{"formula": "MgUB₂O₇", "sg": "Pbcm", "observed": "density 4.7 g/cm³ (orthorhombic, X-ray diffraction)", "xc": "r²SCAN", "shear modulus [GPa]": 36.8, "Young's modulus [GPa]": 97.9, "Poisson ratio": 0.33, "density [g/cm³]": 4.64, "hydrostatic bulk modulus [GPa]": 85.1, "universal anisotropy index": 7.2}
{"formula": "AgTaMoO6", "sg": "P-31c", "xc": "r²SCAN", "shear modulus [GPa]": 28.2, "Young's modulus [GPa]": 76.1, "Poisson ratio": 0.35, "density [g/cm³]": 6.83, "hydrostatic bulk modulus [GPa]": 63.2, "universal anisotropy index": 2.8}
{"formula": "HfO2", "sg": "Pbca", "observed": "bulk modulus 220 GPa (at room temperature, by x-ray diffraction under pressure); HfO2 (P21/c): shear modulus 109.2 GPa (powder, sonic resonance at room temperature); HfO2 (monoclinic, P21/c): Young's modulus 240 GPa (298 K); HfO2 (phase not stated): Poisson's ratio 0.2; HfO2 (tetragonal, P42/nmc): density 10010 kg/m³", "xc": "r²SCAN", "shear modulus [GPa]": 107, "Young's modulus [GPa]": 277, "Poisson ratio": 0.29, "density [g/cm³]": 10.1, "hydrostatic bulk modulus [GPa]": 220, "universal anisotropy index": 0.37}
{"formula": "C₇H₅N₄Tl", "sg": "C2/c", "xc": "r²SCAN+rVV10", "shear modulus [GPa]": 4.4, "Young's modulus [GPa]": 12.2, "Poisson ratio": 0.38, "density [g/cm³]": 3.05, "hydrostatic bulk modulus [GPa]": 16.6, "universal anisotropy index": 0.52}
{"formula": "Ta₃SiN₄", "sg": "Pm3̄m", "xc": "r²SCAN", "shear modulus [GPa]": 86.2, "Young's modulus [GPa]": 236, "Poisson ratio": 0.37, "density [g/cm³]": 12.3, "hydrostatic bulk modulus [GPa]": 295, "universal anisotropy index": 5.3}
{"formula": "BaBi₂O₅", "sg": "Cmcm", "xc": "r²SCAN", "shear modulus [GPa]": 26.3, "Young's modulus [GPa]": 72.5, "Poisson ratio": 0.38, "density [g/cm³]": 7.46, "hydrostatic bulk modulus [GPa]": 97.4, "universal anisotropy index": 1.4}
{"formula": "Zr₅TaZn₄", "sg": "P4/mmm", "xc": "r²SCAN", "shear modulus [GPa]": 32.6, "Young's modulus [GPa]": 89.4, "Poisson ratio": 0.37, "density [g/cm³]": 7.90, "hydrostatic bulk modulus [GPa]": 116, "universal anisotropy index": 10}
{"formula": "CuTaF₆", "sg": "R3̄", "xc": "r²SCAN", "shear modulus [GPa]": 9.0, "Young's modulus [GPa]": 22.7, "Poisson ratio": 0.26, "density [g/cm³]": 5.32, "hydrostatic bulk modulus [GPa]": 14.7, "universal anisotropy index": 1.8}
{"formula": "ordered Sr₀.₂₅Ca₀.₇₅MnO₃", "sg": "Pmc2₁", "xc": "r²SCAN", "shear modulus [GPa]": 111, "Young's modulus [GPa]": 281}
{"formula": "cubic molybdenum trioxide", "observed": "MoO3 (Pnma): density 4.7 g/cm³ (given as relative density)", "xc": "r²SCAN", "shear modulus [GPa]": 124, "Young's modulus [GPa]": 316, "Poisson ratio": 0.27, "density [g/cm³]": 4.39, "hydrostatic bulk modulus [GPa]": 232, "universal anisotropy index": 2.6}
{"formula": "La6AsP5", "sg": "C2/m", "xc": "r²SCAN+rVV10", "shear modulus [GPa]": 47.8, "Young's modulus [GPa]": 119, "Poisson ratio": 0.24, "density [g/cm³]": 5.26, "hydrostatic bulk modulus [GPa]": 77.0, "universal anisotropy index": 0.65}
{"formula": "Y₂Ru₂Sn₂C", "sg": "C2/m", "xc": "r²SCAN", "shear modulus [GPa]": 43.4, "Young's modulus [GPa]": 114, "Poisson ratio": 0.32, "density [g/cm³]": 7.46, "hydrostatic bulk modulus [GPa]": 102, "universal anisotropy index": 0.91}